Computed values

Measurements on TlF (Pma2) find a volume of 21.63 Å³/atom (diffraction).
Task: estimate the PBE result for TlF (I2_13, cubic).
Answer: volume 20.3 Å³/atom

Measurements on Li3Sb (Fm-3m) find a smallest direct gap of 3.1 eV (film, optical).
Task: estimate the LDA (VWN) result for cubic Li3Sb (+1.8% shear strain between [001] and [110]).
Answer: theoretical smallest direct gap 2.213 eV

Q: What does PBE give for AgCuTa2S4 (P3m1, trigonal) (2 + 2 superlattice)?
A: The volume is 17.4 Å³/atom.

Q: What does r2SCAN give for Hg3Tl7 (P63mc)?
A: The volume is 29.8 Å³/atom.

Task: estimate the HSE06 result for CeP2O7 (Pca2_1, orthorhombic).
Answer: theoretical least direct gap 3.34 eV

Task: estimate the PET-OMAD-S (machine-learned potential) result for InGaO2 (R-3m).
Answer: bulk modulus 132 GPa

Q: What does r2SCAN give for Sc3AsSe3 (Pm-3m, cubic)?
A: The volume is 22.6 Å³/atom.

Q: What does SCAN give for clausthalite (PbSe) (-1.5% biaxial strain in the (111) plane)?
A: The energy relative to the unstrained cell is 3.284 meV/atom and the mean in-plane stress, positive in tension is -1.202 GPa.

Q: What does r2SCAN+rVV10 give for Zr5Ba5Ge2S19 (P2_1, monoclinic)?
A: The static dielectric constant is 40.9.

Task: estimate the r2SCAN result for ordered Si0.5Ge0.5 (P-3m1, trigonal).
Answer: volume 21.3 Å³/atom

Q: What does r2SCAN, Reuss's bound at 300 K give for CoTb2BaO5 (Immm, orthorhombic)?
A: The Reuss bulk modulus at 300 K by r2SCAN is 137.3 GPa.

Task: estimate the r2SCAN result for Al2GaAs3 (P3m1, trigonal).
Answer: theoretical band gap 1.61 eV

Task: estimate the LDA result for a 2D slab of InS (P-6m2, hexagonal) (2 layers).
Answer: cleavage energy 0.19 J/m2

Q: What does r2SCAN give for TaPbSe2 (P-6m2, hexagonal)?
A: The bulk modulus is 66 GPa.

Q: What does r2SCAN give for MoPtO4 (C2/c, monoclinic)?
A: The density is 7.11 g/cm³, the energy above competing phases is 50 meV/atom and the cohesive energy is 5.28 eV/atom.

Task: estimate the r2SCAN result for ThGe2As4 (Cccm, orthorhombic).
Answer: density 6.51 g/cm³, cohesive energy 4.04 eV/atom and states at Fermi level 0.081 per eV per atom

Task: estimate the r2SCAN result for Tc6NdSi2 (I4/mmm, tetragonal).
Answer: density 9.03 g/cm³, energy above competing phases 81 meV/atom and states at Fermi level 0.61 per eV per atom

Q: What does r2SCAN give for Al2Nb3C (P4_132, cubic)?
A: The density is 6.41 g/cm³, the energy above competing phases is -24 meV/atom, the cohesive energy is 6.24 eV/atom and the states at Fermi level is 0.29 per eV per atom.

Q: What does r2SCAN give for wolframite-type TaGaO4 (P2/c, monoclinic)?
A: The density is 8.22 g/cm³ and the cohesive energy is 6.38 eV/atom.

When AlIr (Pm-3m) is measured, a = 2.985 Å (B2) and the density is 13.709 g/cm³ (X-ray).
Task: estimate the PBEsol result for CsCl-type AlIr.
Answer: lattice constant a 2.989 Å, density 13.63 g/cm³ and mean distance to the nearest neighbour 2.588 Å

In the lab, In2ZnS4 (R3m) shows a volume of 22.90 Å³/atom (diffraction).
Q: What does r2SCAN give for hexagonal In2ZnS4 (P3m1, trigonal)?
A: The volume is 23.2 Å³/atom.

In the lab, Al2MgO4 (Fd-3m) at ambient pressure shows a thermal conductivity of 23 W/(m K) (single crystal, 303 K, digitized by NIST from a figure with several data sets).
Q: What does PET-OMAD-S (machine-learned potential) give for normal spinel Al2MgO4 (at 1.5 GPa)?
A: The mean lattice thermal conductivity at 300 K is 32.06 W/(m K) and the mean lattice thermal conductivity at 300 K with a single isotope of each element is 32.49 W/(m K).

Task: estimate the HSE03 result for a 2D slab of ordered GaSe0.25S0.75 (Cm, monoclinic) (1 layer).
Answer: theoretical band gap 3.10 eV

Q: What does r2SCAN+rVV10 give for Cd3Mn3As2Te3 (Imm2, orthorhombic)?
A: The theoretical least direct gap is 0.65 eV.

Task: estimate the r2SCAN result for SnPdTh (P6_3mc, hexagonal).
Answer: volume 25.6 Å³/atom

Task: estimate the PET-OMAD-S (machine-learned potential) result for Al2S3 (R-3c, rhombohedral).
Answer: elastic constant C44 49.22 GPa, Poisson's ratio (Hill average) 0.273, longitudinal speed of sound in a polycrystal 7.645 km/s, transverse speed of sound in a polycrystal 4.270 km/s and elastic Debye temperature 549.5 K

Q: What does r2SCAN+rVV10 give for Al2TlAsO6 (P312, trigonal)?
A: The formation energy is -2.26 eV/atom.

As measured, Au (Fm-3m) has a resistivity of 2.2 μΩ cm (bulk value).
Q: What does r2SCAN give for Au (Fm-3m)?
A: The resistivity at 300 K is 2.9 μΩ cm.

Q: What does PBE give for ordered BeSe0.5S0.5 (P-4m2, tetragonal)?
A: The energy of mixing from BeSe and BeS in the F-43m structure is 15.60 meV/atom.

Q: What does BEEF-vdW against the same mixture give for Ru2BaSb2 (I4/mmm, tetragonal) (compare: mixture)?
A: The energy in BEEF-vdW above the mixture of its competing phases is 53 meV per atom.

Q: What does r2SCAN+rVV10 give for AlTlAs2O6 (P312, trigonal)?
A: The volume is 14.2 Å³/atom.

Task: estimate the r2SCAN result for ordered RbIn0.5Ga0.5H2 (Amm2, orthorhombic).
Answer: density 3.41 g/cm³, energy above competing phases 9 meV/atom and cohesive energy 2.28 eV/atom